K4TlF5 (space group Immm); HSE06 hybrid DFT; computed Eg^dir 4.60 eV; computed Eg^SOC 4.32 eV; computed lowest direct energy gap with spin–orbit effects 4.32 eV
C4H6Cl2CuN2O2 (space group Pc); HSE06 hybrid DFT; computed band gap 3.38 eV
Cs2CaYbBi2 (space group P-4m2, no. 115); r2SCAN+rVV10; energy above the convex hull 1 meV/atom; atomization energy per atom 2.73 eV/atom; theoretical density 5.64 g/cc; formation energy with SOC -0.853 eV/atom
Ge4Te3Se (space group R3m, no. 160); r2SCAN+rVV10 (remark: without LO-TO splitting); top zone-centre optical mode 177 cm^-1
VWIrPt (space group Pmmm, no. 47); r2SCAN meta-GGA; electron-phonon mass enhancement parameter λ 0.376; mean free path le of conduction electrons at room temperature 9.317 nm
RbMgSbBr6 (space group P312); r2SCAN+D3(BJ)-ATM (remark: doubtful); directional harmonic mean hole mass ⟨1/mh*⟩⁻¹ 7.863 m_e
Rb3AlP2 (space group Ibam); r2SCAN+rVV10; electron effective mass for density of states calculations 0.25 m_e; conduction band effective density of states Nc at room temperature 3.1e+18 per cm³; E_CB2 − E_CB1 1.13 eV; hole effective mass mh* 0.97 m_e; hole density-of-states effective mass 1.3 m_e; effective valence band density of states (300 K) 3.8e+19 per cm³
NaCaLuH6 (space group P-6, no. 174), at 10 GPa; PET-OMat-S (machine-learned potential); V/N 9.3 Å3/atom
Sc2Cr4Ge5 (space group Ibam, no. 72); r2SCAN meta-GGA; Sc-site Vzz 1.22 ×10²¹ V/m²; electric field gradient asymmetry η at the scandium nucleus 0.20; magnitude of the Sc quadrupole coupling constant 6.51 MHz; highest pure quadrupole resonance frequency of scandium 1.39 MHz
La2AuZn16 (space group R3m, no. 160); r2SCAN meta-GGA; heat of formation -0.32 eV/atom
InAl5As3P3 (space group P3m1, no. 156); HSE06 hybrid DFT; computed direct gap Eg,dir 2.044 eV; directional harmonic mean hole mass ⟨1/mh*⟩⁻¹ 0.313 m_e
MgPtSi (space group F-43m); r2SCAN meta-GGA; lowest zone-center optical phonon frequency (negative if imaginary) 199.2 cm^-1
Ba2YFeO5 (space group Cmc21); r2SCAN+U; electron effective mass along the c axis 12 m_e; electron mass parallel to the a-axis 34 m_e
ZnO, hydrogen interstitial migration, wurtzite, 1+ charge state; RPA+ on HSE06's orbitals (remark: this method missed its lab check); migration energy Em for 3D transport 0.75 eV
Ti2NbAl3 (space group P-6m2); MACE-MPA-0 (machine-learned potential); K0 131 GPa
InAlTe3 (space group R3m, no. 160), Ge_Al center, 1 in 7; HSEsol; density of states within about 0.4 eV of the Fermi energy 0.242 states/eV per atom
Y5Bi4Se (space group I4/m, no. 87), neutral V_Y center (next to 4 Bi and 2 Se), 30-atom cell; r2SCAN meta-GGA; density of states within about 0.4 eV of the Fermi energy 0.164 states/eV per atom
LiN3 (space group C2/m, no. 12); r2SCAN meta-GGA; pressure derivative of the highest mode frequency 8.3 cm-1/GPa; Grüneisen parameter of the highest-frequency mode 0.13; minimum mode Grüneisen parameter for frequencies at or above 50 cm-1 -0.07; elastic bulk modulus 35 GPa; vs measured: bulk modulus 19.1 GPa (equation of state)
m-HfO2, N_O-Nb_Hf; PBE0; (3+/0) thermodynamic transition level above the valence band edge 1.73 eV; (0/-) thermodynamic transition level above the valence band edge 4.71 eV; (-/2-) thermodynamic transition level above the valence band edge 5.28 eV
Fe2CoPd3 (space group Cmmm, no. 65); r2SCAN meta-GGA; interband ε2 at 3 eV 14; interband ε2 at 5 eV 6.0
Li2SnS3 (space group C2/c); r2SCAN meta-GGA; bulk/shear modulus ratio 1.38; longitudinal speed of sound 5.09 km/s; transverse elastic wave velocity vt 3.09 km/s; average sound speed v_avg 3.42 km/s; θD 386 K; minimum lattice thermal conductivity 0.91 W m-1 K-1
YCr6Ge6 (space group Amm2, no. 38); r2SCAN meta-GGA; PDOS(EF) of yttrium 4d orbitals per eV per atom of Y 0.38; PDOS(EF) of chromium 3d orbitals per eV per atom of Cr 0.44; PDOS(EF) of germanium 4s orbitals per eV per atom of Ge 0.024; PDOS(EF) of germanium 4p orbitals per eV per atom of Ge 0.12
CeNbO4 (space group C2/c); r2SCAN+U; hole mass 5° off the bc-plane normal 17 m_e; b-axis hole mass mh,b 24 m_e; mh at 5° to [001] 38 m_e
Ti6As2O (space group C2/m, no. 12); r2SCAN meta-GGA; mean net atomic charge of Ti from Bader analysis 0.90 e; mean net atomic charge of As from Bader analysis -1.95 e; mean net atomic charge of O from Bader analysis -1.49 e
FeAsO4 (space group Imma); r2SCAN+U; oxygen 2p occupation number per atom 5.0; O 2p-band center vs. VBM (occupied states) -2.64 eV
Na4SnS4 (space group P-42_1c, no. 114); HSE06 hybrid DFT; computed band gap 3.21 eV; vs measured: Na4SnS4 (tetragonal, second modification): band gap 3.25 eV
cubic hafnium carbide (100) grown on orthorhombic tin monosulfide (100); r2SCAN+rVV10; minimum atom–atom distance between film and substrate 2.41 Å; interfacial dipole 0.0355 eV
hexagonal tantalum disilicide (0001) grown on tetragonal InGaAs2(100) [zincblende (110)]; r2SCAN+rVV10; minimum atom–atom distance between film and substrate 2.35 Å; interfacial dipole -0.03 eV
Ag2CdHg3Al2S8 (space group C2, no. 5); PBE0; computed band gap 2.23 eV
LaAuBi2 (space group P4/nmm); r2SCAN+rVV10; reflectance (λ = 450 nm) 58 %; reflectance (λ = 550 nm) 60 %; reflectance (λ = 633 nm) 61 %; reflectance (λ = 650 nm) 61 %
Cu2PdTe6 (space group P-31m, no. 162); r2SCAN+rVV10; interband ε2 at 3 eV 4.1; interband ε2 at 5 eV 4.5
rutile (TiO2), Mg_Ti center; HSE06 hybrid DFT (remark: sensitive to the host's soft mode); (0/2-) thermodynamic transition level above the valence band edge 0.40 eV; (0/2-) thermodynamic transition level below the conduction band edge 2.99 eV